CsCdBr3 (Pm-3m), on the lattice of CsPbBr3 / PBEsol+D3 / VRH Poisson's ratio: 0.195 / v_L (polycrystal): 2.368 km s⁻¹ / S-wave velocity of the polycrystalline material: 1.458 km s⁻¹ / Debye temperature from elastic wave velocities: 141.0 K
CsGeSbCl6 (R3m) / r²SCAN+rVV10 / calculated density: 2.80 g/cc / cohesive energy per atom: 3.05 eV per atom
alpha-Ti (P63/mmc) / PBEsol / volume per atom: 16.6 Å^3/atom [experiment: volume = 17.66 Å³/atom (diffraction)]
CsPdTlAs2 (Cmcm) / r²SCAN / ion-clamped dielectric constant: 15.55
Cu / PBE / near-Fermi-level density of states (DOS, window half-width ≈ 0.2 eV): 0.307 states/eV per atom / Fermi-surface average of v_F: 10.78 10⁵ m/s
CrWF6 (R3) / r²SCAN+U / maximum local magnetic moment: 2.37 Bohr magnetons / μ_0M: 0.00 T / ferromagnetic stabilization energy relative to the lowest competing magnetic order: -23 meV per magnetic atom
RbNaTe (P4/nmm) / r²SCAN+rVV10 / calculated density: 3.57 g/cc / decomposition energy (negative if stable): -47 meV/atom / cohesive energy per atom: 2.70 eV per atom
Mn4FeSb4 (P6_3/mmc) / r²SCAN / formation energy: -0.12 eV per atom
Hg3Br2 (C2/m) / HSE06 / calculated direct band gap: 2.07 eV
γ-TiAl (P4/mmm), at 15 GPa / r²SCAN / min. optical phonon freq. at Γ (imag. as negative): 316.9 1/cm / ab-plane electron-phonon resistivity at 300 K: 11.88 micro-ohm cm / c-axis electron-phonon resistivity at 300 K: 21.50 micro-ohm cm / dimensionless electron–phonon coupling λ_el-ph: 0.382 / mean free path l_e of conduction electrons at 300 K: 6.971 nm [experiment: TiAl (phase not stated) at ambient pressure: resistivity = 48.5 μΩ cm (fused sample)]
HfNi4P2 (P4_2/mnm) / PBEsol+DMFT at 600 K with a fixed double counting, paramagnetic / energy gap from paramagnetic DMFT: 0.0 eV / DMFT mass renormalization: 1.3 / electronic specific heat coefficient γ per formula unit from dynamical mean-field theory: 18.2 mJ/(mol K²) / largest unscreened (instantaneous) local moment along one axis within DMFT: 0.99 Bohr magnetons / largest long-lived local moment along one axis in paramagnetic DMFT: 0.1 Bohr magnetons
Eu2BrF3 (P-3m1) / r²SCAN / formation energy: -3.65 eV per atom
NaSrP (P-62m) / r²SCAN / ion-clamped dielectric constant: 6.71
WNbC (R3m) / PBEsol / volume per atom: 13.0 Å^3/atom
SrGa2SnO6 (C2/m) / HSE06 / magnetic moment per atom: 0.00 Bohr magnetons per atom
Cu2Mn4Te5 (C2) / r²SCAN / maximum local magnetic moment: 4.31 Bohr magnetons / μ_0M: 0.00 T / ferromagnetic stabilization energy relative to the lowest competing magnetic order: -106.1 meV per magnetic atom
MgMnO2 (C2/c) / r²SCAN+U / calculated density: 4.54 g/cc / decomposition energy (negative if stable): 23 meV/atom
Li2BeC (P4/nmm) / r²SCAN / calculated density: 1.96 g/cc / cohesive energy per atom: 3.46 eV per atom
Sr3ThAs2Te2 (R-3m) / HSE06 / calculated band-gap energy: 1.30 eV
hexagonal close-packed Ag, +3% uniaxial strain along [1-100] / CHGNet 0.3.0 (machine-learned potential) / min. optical phonon freq. at Γ (imag. as negative): 48.08 1/cm
CaPd2As2 (I4/mmm) / r²SCAN / calculated density: 7.07 g/cc / cohesive energy per atom: 4.00 eV per atom / Fermi-level density of states: 0.35 per eV per atom
delafossite CuRhO2, +1.6% biaxial strain in the (0001) plane / revTPSS / calculated minimum direct band gap: 1.261 eV
BPS4 (I-4) / PET-OMAD-S (machine-learned potential) (remark: without LO-TO splitting) / highest Γ-point phonon frequency: 678 1/cm
Na4CaP6O18 (C2/c) / r²SCAN / calculated density: 2.74 g/cc / decomposition energy (negative if stable): 6 meV/atom / cohesive energy per atom: 5.19 eV per atom
In2TeSe (P63mc), sheet, 1 layer / r²SCAN+D3(BJ) / cleaving energy: 0.25 J/m^2
Ba2EuSbO6 (R-3) / r²SCAN / calculated density: 6.95 g/cc / decomposition energy (negative if stable): -109 meV/atom / cohesive energy per atom: 5.33 eV per atom [experiment: Ba2EuSbO6 (Fm-3m): density = 6.996 g/cm³]
TiCuAl (I4mm) / EAM (force field) (remark: doubtful: it relaxed to a cell whose proportions differ from the given one's by over 8%) / K_0: 80 GPa
MnSnO4 (P-42_1m) / r²SCAN+U / calculated density: 6.17 g/cc / decomposition energy (negative if stable): 50 meV/atom
W4S3Se5 (P3m1), +2% biaxial strain in the (0001) plane, other dimensions held / PET-MAD-S 1.6+D3(BJ) (machine-learned potential) / strain energy E_s: 12.47 meV/atom / average in-plane normal stress (+ tensile, − compressive): 4.930 GPa
Hg2AsCl (P2/m) / HSE06 / calculated band-gap energy: 0.78 eV
GaAl2As3 (I-4m2) / PBEsol / min. optical phonon freq. at Γ (imag. as negative): 77.02 1/cm / average κ_L at 300 K: 35.56 W/(m·K) / phonon thermal conductivity perpendicular to the c-axis at 300 K: 39.46 W/(m·K) / isotropic average of the lattice thermal conductivity tensor at 300 K in the absence of isotopic disorder: 35.87 W/(m·K)
Na2Sr2Ti4VSi2O16(PO4) (Pc) / r²SCAN / formation energy: -3.03 eV per atom